Calculated properties

| Formula | Symmetry | System | Method | Remark | Result | measured |
|---|---|---|---|---|---|---|
| CuLuO₂ | R3̄m, No. 166 | - | an estimate of Ce³⁺'s light (PBEsol ΔSCF and a learned potential's force constants) | - | estimated Stokes shift of Ce³⁺ 0.28 eV; estimated width of each of Ce³⁺'s two emission bands at 300 K 226 meV | - |
| ScAgS₂ | P3m1, No. 156 | - | DFT (r2SCAN) | - | density 4.21 g/cm³; energy above competing phases 23 meV/atom; cohesive energy 4.61 eV/atom | - |
| BeLi₂B | F4̄3m, No. 216 | - | DFT-PBE | - | density 1.62 g/cm³; energy above competing phases 294 meV/atom; cohesive energy 3.10 eV/atom; states at Fermi level 0.24 per eV per atom | - |
| NbWMo | I4mm | - | DFT-PBEsol | - | resistivity at 300 K 4 μΩ cm | - |
| Na2CrMoS4 | R-3m | - | DFT (r2SCAN) | - | volume 19 Å³ per atom | - |
| Ag | Fm-3m | at 3 GPa | DFT-PBE | - | mean Fermi velocity 14.30 10⁵ m/s; Drude plasma energy (mean over directions) 9.337 eV; resistivity times mean free path, ρλ (mean over directions) 8.212 10⁻¹⁶ Ω m² | Ag (Fm-3m) at ambient pressure: plasma energy 9.2 eV (optical constants) |
| zirconium pentatelluride | Cmcm, No. 63 | - | r²SCAN+rVV10 | - | plasmonic quality −ε1/ε2 at 633 nm 0.00; reflectance at 633 nm 47 %; transmittance of daylight through a film 10 nm thick 47 %; contrast of the reflectance between polarisations at 633 nm 27 points; mean ε2 of the transitions between bands from 800 to 2500 nm 30.7; mean absorption of a small sphere in water from 700 to 1350 nm 3.6 μm² per μm³ | - |
| Mn₂OF₅ | P1, No. 1 | - | hybrid DFT (HSE06) | - | energy of formation -2.4 eV per atom | - |
| As₈O₁₁ | P1̄, No. 2 | - | DFT (r2SCAN) | - | volume 17 Å³ per atom | - |
| Cd₃Br₂ | P3̄m1, No. 164 | - | DFT (r2SCAN) | - | electronic permittivity by r2SCAN 6.18 | - |
| Na₂H₂O | Cm, No. 8 | - | DFT (r2SCAN) | - | bulk modulus 30 GPa | - |
| LiSrLa3MnO8 | Amm2 | - | r²SCAN+U | - | largest atomic moment 2.52 μB; magnetisation 0.00 T; lead of parallel spins over the best other order -3 meV per magnetic atom | LiSrLa3MnO8 (alloy, I4/mmm): ordered moment 2.3 μB (for Mn, 2 K, neutron powder diffraction) |
| VMnLa₂O₆ | P2₁/c, No. 14 | - | DFT (r2SCAN) | - | energy of formation -3.1 eV per atom | - |
| B1 scandium monosulfide | - | - | DFT (LDA) | - | density of states within about 0.2 eV of the Fermi level 0.492 states/eV per atom; mean Fermi velocity 7.621 10⁵ m/s; shear modulus (Hill average) 64.45 GPa; Young's modulus (Hill average) 163.8 GPa; elastic constant C11 296.6 GPa; elastic constant C12 30.06 GPa | - |
| MgPb₂F₆ | I4/mmm, No. 139 | - | DFT (r2SCAN) | - | density 7.60 g/cm³; energy above competing phases 6 meV/atom; cohesive energy 4.37 eV/atom | - |
| Bi₅Hg₂Li₃Na₂ | I4mm, No. 107 | - | r²SCAN+rVV10 | - | width of the hyperbolic range of photon energy 0.71 eV; chroma C* 3; lightness L* 87; redness a* 0.00; yellowness b* -3; least plasma energy over polarisations 1.80 eV | - |
| V₂Pd₃S₈ | Pbam, No. 55 | - | an independent-particle absorption spectrum (r²SCAN, shifted to HSE06's gap) | by direct transitions alone, 0.11 eV above the indirect gap | photon energy at which absorption reaches 1 per μm 1.15 eV | - |
| Ni3Si6As2P7 | Imm2 | - | DFT (r2SCAN) | - | density 3.71 g/cm³; energy above competing phases 35 meV/atom; cohesive energy 4.23 eV/atom; states at Fermi level 0.21 per eV per atom | - |
| Pt₂PdMn₂ | I4mm, No. 107 | - | DFT-PBE | - | largest atomic moment 3.69 μB; magnetisation 0.00 T; size of the spin polarisation at Fermi level 0.0 %; lead of parallel spins over the best other order -280 meV per magnetic atom | - |
| AlNiRuTa | P4mm, No. 99 | - | DFT-PBEsol | without LO-TO splitting | top optical phonon 325 cm⁻¹ | - |
| NbTaO₅ | I4mm, No. 107 | - | PBE0@PBE | - | computed smallest direct gap 3.810 eV | - |
| Bi₂ErO₄Br | P4/mmm, No. 123 | - | DFT-PBE | 4f levels left out | computed band gap 1.4 eV | - |
| InTl₂NaF₆ | Fm3̄m, No. 225 | - | hybrid DFT (HSE06) | - | computed band gap 5.6 eV | - |
| K6CdTe4 | P63mc | - | DFT (r2SCAN) | - | net moment 0.0 μB per atom | - |